First-principles data

BaPtNpO6 [P312] | DFT-r2SCAN | in-plane (ab) electron effective mass 5.8 m₀
Ca6Mg2O [Fm-3m] | DFT-r2SCAN | temperature coefficient of resistance (TCR) at 300 K 0.36 % per K | ρ(77 K) 5.9 μΩ-cm | ρ_wire (8 nm, 300 K, best of three axes) 48 μΩ-cm | current-weighted carrier mean free path ℓ (300 K) 6.0 nm | Drude lifetime τD at T = 300 K 15 fs | electron thermal conductivity ke at 300 K (WF law) 21 W/m·K
Mg5Zn14ScO(OH)20F19 [P1] | DFT-r2SCAN | crystal density 4.17 g cm⁻³ | ΔE vs. competing phases 21 meV per atom | crystal binding energy relative to isolated atoms 4.01 eV per atom
Pt2ZnAl [P4/mmm], (102)-oriented surface | r2SCAN+rVV10 | E_vac − EF 5.01 eV
LaPt5 contact to CdZnTe2 (001) | r2SCAN with HSE06 band edges (remark: this method failed its lab check) | Ec − EF at the interface 0.59 eV | EF − Ev at the interface 0.89 eV
LaNbRh2Sb2 [Pmn21] | DFT-r2SCAN | energy separation between the two highest valence bands 0.16 eV
ordered Mg0.5Cd0.5Te [P-4m2] | r2SCAN+rVV10 | root-mean-square displacement of Mg along one axis at 298 K 0.144 Å | root-mean-square displacement of Cd along one axis at 298 K 0.152 Å | root-mean-square displacement of Te along one axis at 298 K 0.131 Å
CaCu3 [R-3m] | DFT-r2SCAN | closest Cu–Cu contact distance 2.48 Å | first-neighbor distance r(Ca–Cu) 2.97 Å
RbMg2Cd2Sb3 [Pmmm] | r2SCAN+rVV10 shifted to the HSE06 gap | index of refraction for a-polarized light (589 nm) 4.35 | nb(589 nm) 3.80 | RI at 589 nm (along c) 4.22
rhombohedral CsGeBr3 [R3m], electrons | r2SCAN + SOC | peak thermoelectric power factor per relaxation time at 300 K for a thermopower magnitude of 100 μV/K or more 5.3 ×10¹⁰ W/(m K² s) | peak thermoelectric power factor per relaxation time at 600 K for a thermopower magnitude of 100 μV/K or more 40 ×10¹⁰ W/(m K² s)
wurtzite cadmium monoxide, uniaxial [1-100] strain of +1% | DFT-PBEsol | volume per atom 16.1 A^3/atom; vs experiment: unstrained CdO (Fm-3m): volume = 12.94 Å³/atom (diffraction)
BaMn(CO3)F2 [P63/m] | r2SCAN+U | formation energy per atom -2.73 eV per atom
Sc2CuSi [P21/m] | DFT-r2SCAN | G-modulus 55.9 GPa | Young's modulus 141 GPa | Poisson ratio 0.26 | crystal density 4.17 g cm⁻³ | modulus of hydrostatic compression 94.7 GPa | AU 0.87
KLiO [Cmce] | DFT-HSE06 | theoretical min. direct gap 4.12 eV | theoretical SOC-corrected band gap 4.11 eV
C6H14Cl2N2O2Zn [P-1], pressurized to 3 GPa | vdW-DF-cx+U | theoretical minimum direct band gap 4.121 eV
Cd3GeO5 [P4/nmm] | DFT-r2SCAN | volume per atom 13.6 A^3/atom
cubic CoGa (110) deposited on ferroelectric orthorhombic HfO2 (110) | r2SCAN+rVV10 with HSE06 band edges (remark: this method failed a lab check: a barrier's change between two metals on one substrate) | Ec − EF at the interface 2.58 eV | EF − Ev at the interface 3.46 eV
MgZnS2 [Cm] | DFT-r2SCAN | volume per atom 21.1 A^3/atom
Bi2Te2S [P-1], substitutional Sb impurity at the Bi site (3-fold site), 1-in-12 replacement | PBE0+SOC (remark: doubtful: the cells may differ in a second way, such as a distortion that only some of them made, so their differences needn't come from the stated change) | theoretical maximum gap around the Fermi energy 0.882 eV | theoretical energy gap between occupied and unoccupied states 0.882 eV; vs experiment: undoped Bi2Te2S (R-3m): band gap = 0.22 eV (polycrystal, from the Seebeck coefficient against temperature)
Pt2TiAl [Pmmn] | DFT-r2SCAN | main component Vzz of the EFG tensor at Ti -0.36 ×10²¹ V/m² | EFG asymmetry parameter η at the Ti site 0.29 | Ti NQCC (absolute value) 2.15 MHz | highest Ti NQR frequency 0.458 MHz | main component Vzz of the EFG tensor at Al -0.69 ×10²¹ V/m² | EFG asymmetry parameter η at the Al site 0.50
Cs2RbAlCl6 [Fm-3m] | r2SCAN+rVV10 shifted to the HSE06 gap | photon energy at which the direct absorption coefficient reaches 10 μm⁻¹ 7.39 eV | direct contribution to the absorption coefficient at 589 nm 0.00 per μm | photovoltaic efficiency limit of a 0.5 μm film from direct optical transitions 0.0 %
lanthanum gallium oxide [P4/mbm] | DFT-r2SCAN | avg. Bader charge (La) 2.17 e | avg. Bader charge (Ga) 2.01 e | avg. Bader charge (O) -1.39 e
LuBiO3 [R3c], free holes | r2SCAN + SOC | maximum power factor divided by relaxation time at 300 K 32 ×10¹⁰ W/(m K² s) | maximum power factor divided by relaxation time at 600 K 35 ×10¹⁰ W/(m K² s) | maximum power factor divided by relaxation time at 900 K 34 ×10¹⁰ W/(m K² s)
NaCl-type praseodymium monophosphide | r2SCAN + SOC (remark: The undoped crystal's own electrons and holes change the coefficient by 10 μV/K or more up to 10²⁰ per cm³ at 300 K, up to 10²¹ at 600 K and up to 10²¹ at 900 K, and the second set's often at heavier doping and lower temperature too. Those values, of which some even have their sign reversed, hang on the overlap, and on giving electrons and holes the same relaxation time. r2SCAN can close a real gap. In the DFT code and without spin-orbit coupling, HSE06 gives these bands no gap) | ratio of electrical conductivity to relaxation time at 300 K without doping 53 ×10¹⁸ per Ω m s | ratio of electrical conductivity to relaxation time at 600 K without doping 56 ×10¹⁸ per Ω m s | ratio of electrical conductivity to relaxation time at 900 K without doping 60 ×10¹⁸ per Ω m s